First-principles data

Task: estimate the DFT-PBEsol result for a neutral potassium-on-lanthanum antisite in Ti2LaKO6 (No. 44) (supercell size: 40 atoms) (remark: doubtful).
Answer: total magnetization of the cell 0.198 μB and largest local magnetic moment (spin contribution) 0.014 μB

Task: estimate the HSE06 + SOC result for CB electrons in α-molybdic anhydride (No. 62).
Answer: Seebeck coefficient at 900 K and a carrier concentration of 1e+18 cm⁻³ -730 μV K⁻¹, Seebeck coefficient at 900 K and a carrier concentration of 1e+19 cm⁻³ -532 μV K⁻¹, Seebeck coefficient at 900 K and a carrier concentration of 1e+20 cm⁻³ -335 μV K⁻¹ and Seebeck coefficient at 900 K and a carrier concentration of 1e+21 cm⁻³ -148 μV K⁻¹

Q: What does DFT (r2SCAN) give for InCuTeS (No. 9) (remark: doubtful: it includes the strain energy of another functional's geometry)?
A: The ΔEf is -0.48 eV per atom.

Task: estimate the DFT (r2SCAN) result for MoSr3O6 (No. 148) (temp. 600 K).
Answer: frequency at 50% cumulative lattice thermal conductivity 47 cm-1 and frequency at 90% cumulative lattice thermal conductivity 128 cm-1

Q: What does DFT (r2SCAN) give for cubic silicon diphosphate (No. 205)?
A: The cell volume per atom is 11.2 Å³ per atom.
As measured, SiP2O7 (P21/c) has a volume of 11.01 Å³/atom (diffraction).

Task: estimate the r2SCAN with HSE06 band edges result for the PdGa–3C-SiC(001) interface (remark: this method failed its lab check).
Answer: Schottky barrier to the conduction band 0.57 eV and Schottky barrier to the valence band 1.65 eV

Task: estimate the r2SCAN+rVV10 result for C5H5NS (P21/c).
Answer: ΔEf -0.02 eV per atom

Task: estimate the DFT (r2SCAN) result for Pd9Mn2W (No. 123).
Answer: number of 5d electrons per tungsten atom in filled states 4.7, normalized first moment of the occupied W 5d projected density of states about EF -3.58 eV, number of 3d electrons per manganese atom in filled states 5.4, normalized first moment of the occupied Mn 3d projected density of states about EF -2.96 eV, number of 4d electrons per palladium atom in filled states 9.3 and normalized first moment of the occupied Pd 4d projected density of states about EF -2.99 eV